DFT results

Calculations on a neutral missing Ba atom in PbCa2BaO (P4/mmm, #123) (periodic cell with 30 atoms) with PBE yield a mean radial displacement of the defect's first coordination shell (positive outward) of 0.019 Å and a largest atomic shift in the host crystal of 0.596 Å.
With PBE, we obtain for Mo2Ta (I4/mmm, #139) a volume per atom of 16.5 A^3/atom.
Calculations on MoWN2 (P6_3/mmc, #194) (+2% uniaxial deformation along [1-100]) with PBEsol yield an average Poisson strain of -0.510 %.
With r²SCAN+U, we obtain for CoNiY2O6 (R-3, #148) a maximum local moment m_max of 1.55 Bohr magnetons, a magnetization of 0.33 T and an energy of the lowest non-ferromagnetic order relative to the ferromagnetic state of 39 meV per magnetic atom.
With PET-OMAD-S (machine-learned potential), we obtain for BiCsSe2 (R-3m, #166) a C44 of 20.86 GPa, a Poisson's ratio νH in the Hill approximation of 0.285, a speed of sound (longitudinal, polycrystalline) of 2.888 km s⁻¹, a vt (polycrystal) of 1.583 km s⁻¹ and a Debye characteristic temperature from elastic data of 163.7 K.
With r2SCAN, we obtain for AlV3 (Pm-3m, #221) a maximum local moment m_max of 0.37 Bohr magnetons, a magnetization of 0.27 T, a Fermi-level spin polarization magnitude of 34 % and an energy of the lowest non-ferromagnetic order relative to the ferromagnetic state of 9 meV per magnetic atom.
With PBE+D3(BJ), we obtain for SiS2 (P4_2/nmc, #137) a low-frequency dielectric constant of 7.8.
With PBEsol, we obtain for SiO2: α-quartz with 1 N and 3 O added, in charge state −1, structure b99c77 an energy relative to the initial configuration of -1.42 eV.
With PBEsol, we obtain for V2Ti4CN (P-3m1, #164) a frequency of the lowest Γ-point optical mode (negative values denote imaginary frequencies) of -26.97 cm⁻¹.
With linear response in PBEsol, we obtain for Rh6KSb4 (P-6m2, #187) an electron-phonon coupling constant λ of 0.36.
Calculations on Nd2N (R-3m, #166) with optB86b-vdW (remark: 4f moments left out) yield a maximum local moment m_max of 0.07 Bohr magnetons, a magnetization of 0.11 T, a Fermi-level spin polarization magnitude of 17 % and an energy of the lowest non-ferromagnetic order relative to the ferromagnetic state of 11 meV per magnetic atom.
With r2SCAN, we obtain for Mg4Rh7As6 (Im-3m) a mass density of 7.96 g/cc, a formation energy ΔEcp relative to the most competing phases of -72 meV atom⁻¹, an atomisation energy per atom of 4.36 eV per atom and a Fermi-level density of states of 0.33 per eV per atom.
With r²SCAN+rVV10, we obtain for the (111) GaAuSrBa surface (F-43m, #216) a surface energy σ of 0.62 J/m^2.
With PBE, we obtain for Ca4TeS3 (Pm-3m) a hole eff. mass (directional harmonic avg.) of 0.417 mₑ, a Hill shear modulus of 33.47 GPa, a VRH Young's modulus of 81.92 GPa, a highest Γ-point phonon frequency of the simulation cell of 262.5 cm⁻¹, a mixing energy relative to CaS and CaTe in the Fm-3m structure of 94.61 meV atom⁻¹ and a Poisson's ratio νH in the Hill approximation of 0.224.
With r²SCAN+rVV10, we obtain for Sr2YRuO6 (P21/c) a mass density of 5.65 g/cc, a formation energy ΔEcp relative to the most competing phases of -35 meV atom⁻¹ and an atomisation energy per atom of 5.99 eV per atom.
Measurements on CdS (P63mc) at ambient pressure find an electron mass of 0.21 m_e (average weighted mass). With SCAN, we obtain for zinc-blende CdS (at 4 GPa) a conduction-band effective mass of 0.15 mₑ.
With PBEsol+DMFT at 600 K with a fixed double counting, paramagnetic, we obtain for CoTaP (Pnma, #62) (double counting: fixed, kelvin: 600) an energy gap from paramagnetic DMFT of 0.0 eV, a DFT+DMFT mass enhancement factor of 1.2, a coefficient of the T-linear electronic heat capacity per formula unit in DMFT of 6.9 mJ/(mol K²), a largest long-lived local moment along one axis in paramagnetic DMFT of 0.2 Bohr magnetons and a largest equal-time local moment ⟨m_z²⟩^(1/2) from dynamical mean-field theory (DMFT) of 1.37 Bohr magnetons.
With PET-OMAD-S (machine-learned potential), we obtain for Sn7Si (P-43m, #215) a volume per atom of 32.7 A^3/atom.
With revPBE+D3(BJ), we obtain for HgZnSnTe3 (Imm2, #44) a calculated bandgap of 0.27 eV.
With HSE06, we obtain for HgCs4Te2I2 (I4/mmm, #139) a calculated minimum direct band gap of 2.25 eV.
When YTlSe2 (monoclinic) is measured, the density is 6.34 g/cm³ (X-ray). Calculations on YTlSe2 (P6_3/mmc, #194) with r²SCAN+rVV10 yield a mass density of 6.56 g/cc and an atomisation energy per atom of 4.63 eV per atom.
With r²SCAN+U, we obtain for NiFe2F6 (C2/m) a maximum local moment m_max of 3.46 Bohr magnetons, a magnetization of 0.67 T and an energy of the lowest non-ferromagnetic order relative to the ferromagnetic state of -23 meV per magnetic atom.
In the lab, CdPtSr (Pnma) shows a volume of 24.41 Å³/atom (298 K, diffraction). With r2SCAN, we obtain for CdPtSr (Pnma, #62) a volume per atom of 24.3 A^3/atom.
Calculations on a 2D sheet of β-GaSe (4 monolayers) with LDA yield a cleaving energy of 0.14 J/m^2.
Experimentally, unstrained NiB (Cmcm) has a volume of 8.02 Å³/atom (diffraction). With PET-OMAD-S (machine-learned potential), we obtain for CrB-type NiB (-2.4% biaxial strain parallel to (100)) a volume per atom of 7.7 A^3/atom.
With r²SCAN+U, we obtain for Na2Mn3(AsO4)3 (C2/c) (remark: the magnetic order is undecided) a net spin moment of 0.70 Bohr magnetons per atom.
As measured, Ca4GdO(BO3)3 (Cm) has a density of 3.736 g/cm³ (single crystal, calculated from X-ray cell). Calculations on Ca4GdO(BO3)3 (Cm) with PBE yield a mass density of 3.67 g/cc, a formation energy ΔEcp relative to the most competing phases of -8 meV atom⁻¹ and an atomisation energy per atom of 6.39 eV per atom.
Calculations on LiMg2Pt (Fm-3m) with r2SCAN yield a flat-surface absorptance averaged over the solar spectrum of 24 %, a −Re(ε)/Im(ε) at a wavelength of 633 nm of 1.90, a reflectance R at λ = 633 nm of 79 %, a daylight transmittance at a film thickness of 10 nm of 42 %, a reflectance difference between polarizations at 633 nm of 0 points and a principal plasma energy ratio ħω_p,mid/ħω_p,max of 1.
Calculations on otavite (CdCO3) (R-3c, #167) (+1.5% uniaxial deformation along [0001]) with MS2 yield a calculated min. direct gap of 4.027 eV.
When GeTe (R3m) is measured, the optical gap is 0.8 eV (crystalline, approximate absorption edge, probably Burstein-shifted above the true gap). With r2SCAN, we obtain for α-GeTe (R3m) a calculated bandgap of 0.58 eV.
Calculations on CrW3 (Fm-3m) with PET-OMAD-S (machine-learned potential) yield a vt (polycrystal) of 2.494 km s⁻¹ and a Debye characteristic temperature from elastic data of 340.0 K.
Calculations on Zr8O (P-3m1, #164) with r2SCAN yield a mass density of 6.56 g/cc, an atomisation energy per atom of 5.95 eV per atom and a Fermi-level density of states of 1.089 per eV per atom.